Simulation summary

Formula	Space group	Case	experiment	Theory	Result
tetragonal trinickel phosphide	-	ε_[001] = +1.2%, uniaxial	unstrained Ni3P (I-4): volume 10.98 Å³/atom (diffraction)	MACE-MPA-0 (machine-learned potential)	mean atomic volume 11.0 A^3/atom
TlHCl4	No. 15	-	-	r2SCAN+rVV10 shifted to the HSE06 gap	refractive index n along [010] at λ = 589 nm 1.83; refractive index at 39° from [001] at a wavelength of 589 nm 1.84; RI at 589 nm (vibration direction 44° from a) 2.00
La4Ni13C4	No. 65	-	-	r2SCAN meta-GGA	average partial charge on lanthanum by Bader partitioning 1.43 e; average partial charge on nickel by Bader partitioning -0.14 e; average partial charge on carbon by Bader partitioning -0.98 e
Y3Rh2Au	No. 123	-	-	r2SCAN meta-GGA	mean atomic volume 21.0 A^3/atom